Formula; Space group; System; Theory; Remark; Result; measured
Sr3Ca2Sb3; P63/mcm; -; r²SCAN+rVV10; -; bulk modulus 37 GPa; -
Pd₇AuGa₂; I4/mmm, No. 139; -; r2SCAN meta-GGA; -; average volume per atom 16.0 Å^3/atom; -
orthorhombic BaSi₂O₅; -; -; r2SCAN meta-GGA; -; "fixed-lattice dE_VBM/dT at 300 K 0.97 meV/K; ZPR_v at fixed lattice constants 445 meV; VB edge energy shift ΔE_v at 300 K excluding lattice expansion 641 meV"; -
CsBH₄; F4̄3m, No. 216; -; AFQMC; -; cohesive energy 3.159 eV per atom; -
Tb₃CuSiSe₇; P6₃, No. 173; phosphorus on the silicon site (P(Si)); r²SCAN with HSE06 band edges; -; "ZPL (h⁺ capture at q = 0) 1.63 eV; relaxation energy for hole capture in charge state 0 0.41 eV; avg. phonon energy (h⁺ capture at q = 0) 20 meV; lower bound to the Huang-Rhys S factor for hole capture at a centre in charge state 0 20.6; ΔE_b (classical, nonradiative hole capture, q = 0) 0.90 eV; free-to-bound emission peak (radiative hole capture, initial q = 0) 1.22 eV"; -
TaRu₇; P6̄m2, No. 187; -; HSE06 hybrid DFT; -; enthalpy of formation 0.03 eV per atom; -
L12 PdAu3; Pm-3m; -; PET-OMATPES (a learned potential that was trained on r²SCAN), at its own relaxed structure and not DFT's; -; enthalpy of formation -0.09 eV per atom; PdAu3 (alloy, Fm-3m): formation enthalpy -0.082 eV/atom (298 K, direct reaction calorimetry)
SrAlH₄I; C2/m, No. 12; -; r2SCAN meta-GGA; -; "3p orbital population per Al atom (occupied states) 1.8; barycentre of the filled part of the Al 3p band referenced to the valence band edge E_v -2.44 eV; 1s orbital population per H atom (occupied states) 1.3; barycentre of the filled part of the H 1s band referenced to the valence band edge E_v -2.62 eV; 5p orbital population per I atom (occupied states) 5.7; barycentre of the filled part of the I 5p band referenced to the valence band edge E_v -1.04 eV"; -
Fr2Ag2ZrSe4; C222; at 300 K; r²SCAN+rVV10; -; "lattice thermal conductivity along the a axis 0.75 W/(m K); lattice thermal conductivity κ_l in the b direction 0.55 W/(m K); κ_L,c 0.80 W/(m K)"; -
Ba2HfO4; I4/mmm; -; Boltzmann equation in r²SCAN; -; "fraction of the phonon thermal conductivity carried by interband tunneling at 300 K (r2SCAN BTE) 6.35 %; ratio of largest to smallest principal lattice thermal conductivity at 300 K from the phonon Boltzmann equation at the r²SCAN level 1.41; lattice thermal conductivity along the least conductive direction at 300 K (r2SCAN) 3.56 W/(m K); r2SCAN Boltzmann-equation mean phonon linewidth relative to frequency at 300 K 3.11 %; orientation-averaged phonon thermal conductivity at 300 K from r²SCAN Boltzmann transport calculations 4.52 W/(m K)"; -
Ba2CuAl; R3m; -; DFT-LDA; -; "N(E) within ~0.2 eV of E_F 0.908 states/eV per atom; Fermi-surface average of v_F 3.131 10⁵ m/s"; -
DyNpPo₄; Imm2, No. 44; -; r²SCAN+rVV10; One compound that might be among its lowest competing phases, Np2Po3 (structure by analogy, space group I-42d, with 40 atoms in its primitive cell), went uncalculated, so the energy above the hull may be too low; formation energy relative to the convex hull 31 meV/atom; -
SbP₂; C2/m, No. 12; -; r²SCAN+rVV10; -; "unscreened free-carrier plasma energy ħω_p 3.65 eV; lowest bare plasma energy over all polarisations 0.37 eV; lowest plasmon energy ħω_pl 17.06 eV; fraction of incident sunlight absorbed by an opaque specimen 56 %; fraction of daylight transmitted by a 10-nm-thick film 39 %; width of the photon-energy range with hyperbolic dispersion 1.20 eV"; -
Sr₃Sn₂O₇; Cmcm, No. 63; -; r²SCANh; -; "calculated minimum direct band gap 4.22 eV; crystallographic density D_x 6.02 g/cm^3; decomposition energy (negative if stable) 1 meV/atom"; -
Pt₂AgAu; R3̄m, No. 166; -; r2SCAN meta-GGA; -; "stiffness matrix element C11 320 GPa; stiffness matrix element C12 149 GPa; stiffness matrix element C13 140 GPa; stiffness matrix element C33 265 GPa; stiffness matrix element C44 29.6 GPa; stiffness matrix element C14 10.8 GPa"; -
MoO₃; R3c, No. 161; -; r2SCAN meta-GGA; -; "mean Mo on-site force constant 727 N/m; mean O on-site force constant 265 N/m"; -
In0.125Al0.25Ga0.625As0.5625Sb0.4375/In0.5625Al0.4375As on In0.5625Al0.4375As(001); -; -; HSE06 + spin-orbit coupling; -; "CBM of the second layer relative to the first layer -0.182 eV; VBM of the first layer relative to the second layer 0.505 eV; calculated energy gap of the first layer 0.963 eV; calculated energy gap of the second layer 1.286 eV"; -
Zn2SnO4; P4122; -; r2SCAN meta-GGA; -; "highest phonon frequency ω_max 658 cm⁻¹; arithmetic mean of the phonon frequencies 337 cm⁻¹; Θ_D from the first moment of the phonon DOS 647 K; width of the widest forbidden frequency range between phonon bands 0 cm⁻¹; zero-point vibrational energy (ZPVE) 62.7 meV/atom; c_v at 298 K 0.437 kJ/(kg K)"; -
BiCo₃O₈; P4₁, No. 76; -; r²SCAN+U; -; net magnetic moment μ 0.00 μB per atom; -
PbZr₀.₅Ge₀.₅O₃/PbHf₀.₂₅Ti₀.₇₅O₃ on SrTiO₃(001); -; -; a dielectric-dependent hybrid + spin-orbit coupling; this method failed a lab check: barrier for electrons; CBM of the second layer relative to the first layer -0.512 eV; -
CaAg₂TiF₈; P2/m, No. 10; -; r2SCAN meta-GGA; -; "DOS effective mass m_d* of the conduction band 17 m_0; conduction band effective density of states N_c at 300 K 1.7e+21 per cm³; energy separation between the two lowest conduction bands 0.11 eV; hole eff. mass 8.3 m_0; density-of-states mass m_d* for holes 11 m_0; VB effective density of states at 300 K 9.3e+20 per cm³"; -
YZrF₇; P2₁, No. 4; -; r²SCAN + spin-orbit coupling; -; "valence-band spin splitting 1 meV; spin splitting of the conduction band 4 meV"; -
wurtzite BeO; P6₃mc, No. 186; hydrogen interstitial defect (Hᵢ); PBE0; -; E(-1/+1) - E_VBM 5.89 eV; -
ε-NbN; P63/mmc; -; r2SCAN meta-GGA; -; "modulus of elasticity in shear 60.8 GPa; elastic modulus (E) 170 GPa; Poisson's coefficient ν 0.40; crystallographic density D_x 8.17 g/cm^3; B 237 GPa; A^U 36"; "NbN (fcc, Fm-3m): density 8.47 g/cm³; NbN (hexagonal epsilon-NbN, P63/mmc): Poisson's ratio 0.272 (ceramic, 300 K, ultrasonic interferometry), bulk modulus 360 GPa (powder, synchrotron XRD in diamond-anvil cell); NbN (phase not stated): shear modulus 156 GPa (isotropic average); NbN (ε, hexagonal, P63/mmc): Young's modulus 480 GPa"
La₇Co₂Zn₂; Cmmm, No. 65; -; r2SCAN meta-GGA; -; "mean atoms-in-molecules (AIM) charge on La 0.85 e; mean atoms-in-molecules (AIM) charge on Co -1.70 e; mean atoms-in-molecules (AIM) charge on Zn -1.27 e"; -
Rh2ZrGa; Fm-3m; -; r2SCAN meta-GGA; -; "absorption cross section per particle volume (C_abs/V) for a small sphere immersed in water, 400 to 700 nm 8.9 μm²/μm³; absorption cross section per particle volume (C_abs/V) for a small sphere immersed in water, 700 to 1350 nm 5.4 μm²/μm³"; -
La3InO6; Cmc21; -; r2SCAN meta-GGA; -; "mean La on-site force constant 194 N/m; mean In on-site force constant 290 N/m; mean O on-site force constant 135 N/m"; -
TiIr4Zn3; I4/mmm; -; r2SCAN meta-GGA; -; "absorption cross section per particle volume (C_abs/V) for a small sphere immersed in water, 400 to 700 nm 10 μm²/μm³; absorption cross section per particle volume (C_abs/V) for a small sphere immersed in water, 700 to 1350 nm 6.2 μm²/μm³"; -
C₁₂H₈AgN₃O₃S; P1̄, No. 2; -; HSE06 hybrid DFT; -; "calculated minimum direct band gap 3.30 eV; calculated band gap in the presence of spin-orbit coupling 3.15 eV"; -
SrMnPuO₆; P3̄1c, No. 163; -; r2SCAN meta-GGA; -; average volume per atom 14.3 Å^3/atom; -
jadeite (NaAlSi2O6); C2/c; -; r2SCAN meta-GGA; -; "K/G 1.58; longitudinal wave speed c_L 8.78 km/s; shear sound velocity 5.15 km/s; Debye-averaged speed of sound 5.71 km/s; Debye temperature θ_D 787 K; lower limit of lattice thermal conductivity 2.3 W/(m K)"; longitudinal speed of sound 9.01 km/s (jadeite, 298 K, Voigt-Reuss-Hill average), transverse speed of sound 4.75 km/s (jadeite), mean speed of sound 5.578 km/s (measured elastic constants), Debye temperature 768 K (single crystal, from elastic constants, mean sound speed from measured single-crystal elastic constants)
HfZrS₂Se₂; Cm, No. 8; uniaxial [010] strain of +3%; PET-MAD-S 1.6+D3(BJ) (machine-learned potential); -; lowest optical-branch frequency at the BZ center (negative for an imaginary mode) 61.12 cm⁻¹; -